Calculated properties

Within r2SCAN+U, Ac3CoO6 (Cmc21, No. 36) is found to have an average Co Bader charge of 1.55 e, an average Ac Bader charge of 2.26 e and an average O Bader charge of -1.39 e.

Within r2SCAN+U, BiMnO4 (I41md, No. 109) is found to have a bulk modulus of 151 GPa.

Within PET-MAD-S 1.6 (machine-learned potential), WNb2Al9 (Fmmm, No. 69) is found to have a G_VRH of 99.17 GPa, a Hill-averaged Young's modulus of 238.6 GPa, a νH of 0.203, an isotropic aggregate VP of 6.960 km s⁻¹, a vt (polycrystal) of 4.249 km s⁻¹ and an elastic-constant Debye temperature TD of 561.1 K.

Mn2Hf3MoN3 (P4/nmm, No. 129) was studied in r²SCAN, where its G equals 147 GPa and its E equals 356 GPa.

gamma-CuTi-type TiAg was studied in PBEsol, where its average volume per atom equals 16.6 Å3/atom. Experimentally, TiAg (P4/mmm) has a volume of 17.17 Å³/atom (diffraction).

Within r²SCAN, Y6PuO12 (R-3, No. 148) is found to have an effective valence band density of states (300 K) of 7.5e+20 per cm³, an energy separation to the next valence band of the same spin of 0.63 eV and an energy separation between the spin-up and spin-down valence-band maxima of 0.78 eV.

NbP4O12 (C2/c, No. 15) was studied in HSE06, where its max abs(m) in Nb atomic spheres equals 0.48 μ_B.

Sr2PaS4 (Pbam, No. 55) was studied in r2SCAN+rVV10, where its total magnetic moment per atom equals 0.00 Bohr magnetons per atom.